DFT results

W2Mn [I4/mmm] was studied in r2SCAN, where its volume equals 14.9 A^3/atom. tetragonal MnCoSi2 [P4/mmm, tetragonal] was studied in r2SCAN, where its volume equals 10.3 A^3/atom. Within EAM (force field), γ′-Ni3Al [Pm-3m] (+1.6% biaxial strain in the (001) plane) is found to have a volume of 11.0 A^3/atom. rhombohedral Ge9C [R3m, rhombohedral] (+1.6% uniaxial strain along [0001]) was studied in r2SCAN, where its volume equals 20.9 A^3/atom. Within PET-OMAD-S (machine-learned potential), monoclinic CdHgZn6Te8 [Cm, monoclinic] (+3% uniaxial strain along [010]) is found to have a volume of 29.9 A^3/atom. cubic MgTaRuAu [F-43m, cubic] was studied in rSCAN, where its volume equals 16.4 A^3/atom. Within r2SCAN+U, monoclinic FeV2O6 [C2/m, monoclinic] is found to have a volume of 11.3 A^3/atom. As measured, unstrained SiC (R3m) has a volume of 10.36 Å³/atom (diffraction). 21H-silicon carbide [P3m1, trigonal] (+1% biaxial strain in the (0001) plane) was studied in PBEsol, where its volume equals 10.5 A^3/atom. Within MACE-MPA-0 (machine-learned potential), rhombohedral Si2C3 [R3m, rhombohedral] (at 2 GPa) is found to have a volume of 9.4 A^3/atom. Within r2SCAN, triclinic BaBeP2O7 [P-1, triclinic] is found to have a volume of 12.4 A^3/atom. Within OFR2, tetragonal MgY2Ag [P4/mmm, tetragonal] is found to have a volume of 24.8 A^3/atom. tetragonal FePt4Zn [P4/mmm, tetragonal] (-4.5% biaxial strain in the (001) plane) was studied in PBEsol, where its volume equals 13.6 A^3/atom.